Calculated properties

PBE run on Bi2TiWO8 [C2], N substituting for O (site 4 of 4), 6.25% N (remark: doubtful) finished: maximum atom-resolved spin moment = 0.500 Bohr magnetons
PBE run on ordered RbI0.25Cl0.75 [Pm-3m, No. 221] finished: birefringence n_∥ − n_⊥ relative to the optic axis = 0.000
HSE06 run on bismuth(III) oxide [Pnma, No. 62] finished: calculated electronic band gap = 3.74 eV; vs expt.: Bi2O3 (α): band gap 2.85 eV (indirect)
r²SCAN run on lithium strontium tin oxide (Li2SrSnO4) [I-42m, No. 121] finished: magnetic moment per atom = 0.00 μ_B/atom
GW (G0W0 from HSE06) run on potassium barium gallium selenide (KBa2GaSe4) [I-42m, No. 121], start: HSE06 finished: calculated electronic band gap = 3.68 eV
PBE run on Fe2K3O4Cl [C222, No. 21] finished: volume per atom = 23.1 Å³ per atom
r²SCAN+D3, harmonic run on magnesium dihydroxide [Pmn21, No. 31] finished: lowest zone-centre optical mode frequency calculated with r2SCAN (negative if imaginary) = 162 1/cm, highest optical phonon frequency at the Gamma point calculated with r2SCAN without LO/TO splitting = 3734 1/cm, r2SCAN frequency of the softest cell-doubling mode (imaginary shown as negative) = 114 1/cm, wavenumber of the largest imaginary mode at the r²SCAN level (written as negative, 0 if absent) = 0 1/cm, phonon cutoff frequency from r2SCAN = 3739 1/cm, average phonon frequency ⟨ω⟩ calculated with r2SCAN = 908 1/cm; vs expt.: Mg(OH)2 (brucite, P-3m1): highest zone-centre phonon 3697 cm⁻¹ (powder, FTIR)
AFQMC on cohesion (with the RPA's size correction) run on K3OI [Pm-3m] finished: AFQMC cohesive energy = 2.79 eV atom⁻¹, fraction of the cohesive energy due to electron correlation = 44 %
PET-OMAD-S (machine-learned potential) run on ordered CdTe0.75Se0.25 [P-43m, No. 215] finished: volume per atom = 32.7 Å³ per atom
r²SCAN run on NaB2F7 [C2, No. 5] finished: density = 2.07 g/cm³, energy relative to the most stable decomposition products = 6 meV per atom, cohesive energy (E_coh) = 5.06 eV atom⁻¹
r²SCAN run on praseodymium scandium rhodium oxide (Pr4Sc3Rh5O18) [P21/c, No. 14] finished: optical dielectric constant = 7.76, lowest optic-mode frequency ω_opt,min = 36 1/cm, max. Gamma-point phonon frequency (incl. LO/TO splitting) = 728 1/cm, largest principal value of Z*(Sc) = 5.85 e, maximum principal refractive index n_max = 2.91
r²SCAN run on lithium lead fluoride (LiPbF3) [R3c, No. 161] finished: density = 7.34 g/cm³, energy relative to the most stable decomposition products = 10 meV per atom, cohesive energy (E_coh) = 4.20 eV atom⁻¹
PBEsol run on BN [F-43m] finished: cell length a = 3.607 Å, density = 3.512 g/cm³, mean nearest-neighbour distance = 1.562 Å, shortest N–neighbor distance in the first coordination shell = 1.562 Å, d_max from N to its first coordination shell = 1.562 Å; vs expt.: a = 3.615 Å (zinc blende, high-pressure form), density 3.48 g/cm³ (cubic, theoretical full density)
r²SCAN+rVV10 run on MoP2 [Cmc21] finished: volume per atom = 14.7 Å³ per atom
r²SCAN run on BiSiO2N [P4mm, No. 99] finished: density = 8.26 g/cm³, energy relative to the most stable decomposition products = 540 meV per atom, cohesive energy (E_coh) = 4.74 eV atom⁻¹
r²SCAN+rVV10 run on rubidium mercury telluride (Rb2HgTe2) [Cmc21, No. 36] finished: density = 5.18 g/cm³, energy relative to the most stable decomposition products = 35 meV per atom, cohesive energy (E_coh) = 2.35 eV atom⁻¹